When LaIr2GaSn [P4/nmm] is calculated with DFT-r2SCAN, the formation energy from the elements is -0.75 eV/atom.

We ran PET-OMat-S (machine-learned potential) on half-Heusler LuPtSb [F-43m, no. 216] and found that its softest optical mode frequency at q = 0 (negative if unstable) is 126.9 1/cm.

When orthorhombic KBa2SbO [Cmcm, no. 63] is calculated with r2SCAN+rVV10, the volume per atom is 30.7 Å3/atom.

When monoclinic ZrTiSe4S2 [Pm, no. 6] is calculated with vdW-DF-cx, the D_calc is 5.13 g/cm3 and the energy above the convex hull of competing phases is 26 meV/atom.

We ran revTPSS on tetragonal AlBN2 [P-4m2, no. 115] and found that its calculated energy gap is 2.48 eV.

We ran DFT-r2SCAN on trigonal AgPdSn2 [P-3m1, no. 164] (in the unit cell of AgCuSn2) and found that its product of resistivity and electron mean free path in the ab plane is 9.715 10⁻¹⁶ Ω m² and its c-axis resistivity–mean free path product is 14.26 10⁻¹⁶ Ω m².

When orthorhombic Ba2Ta2O7 [Cmcm, no. 63] is calculated with r2SCAN+rVV10, the static relative permittivity is 69.8.

When rhombohedral NaLiTaNbO6 [R3, no. 146] is calculated with DFT-r2SCAN, the formation energy from the elements is -2.83 eV/atom.

When VPtSi [Pnma] is calculated with DFT-r2SCAN, the D_calc is 10.53 g/cm3, the energy above the convex hull of competing phases is -97 meV/atom and the crystal binding energy relative to isolated atoms is 5.79 eV/atom.

We ran DD-r2SCANH with spin-orbit coupling on NaSnP [P63mc] and found that its calculated energy gap is 1.28 eV. When NaSnP (P63mc) is measured, the band gap is 0.95 eV (powder, diffuse reflectance).

We ran r2SCAN+D4 on monoclinic LaAg(IO3)4 [Cc, no. 9] and found that its magnetic moment per atom is 0.00 μ_B/atom.

When trigonal InAuPdSb [P3m1, no. 156] is calculated with DFT-r2SCAN, the volume per atom is 21.4 Å3/atom.

When Pb4SnTe5 [I4/mmm] is calculated with DFT-PBEsol, the softest optical mode frequency at q = 0 (negative if unstable) is 13.58 1/cm.

When orthorhombic Sr3Al2N4 [Pnna, no. 52] is calculated with r2SCAN with independent particles and HSE06's gap, the ε∞ (IPA) is 4.81, the constringence is 17.5, the polarization anisotropy of the absorption onset is 0.17 eV, the theoretical maximum solar cell efficiency for a film 500 nm thick is 1.1 % and the abs. coeff. (589 nm) is 0.00 per μm.

When orthorhombic Li2SnTeO6 [Pnn2, no. 34] is calculated with DFT-r2SCAN, the volume per atom is 10.9 Å3/atom. In experiments on it, the volume is 10.89 Å³/atom (diffraction).

When cubic AgRuF8 [Fd-3m, no. 227] is calculated with DFT-PBE, the formation energy from the elements is -1.32 eV/atom.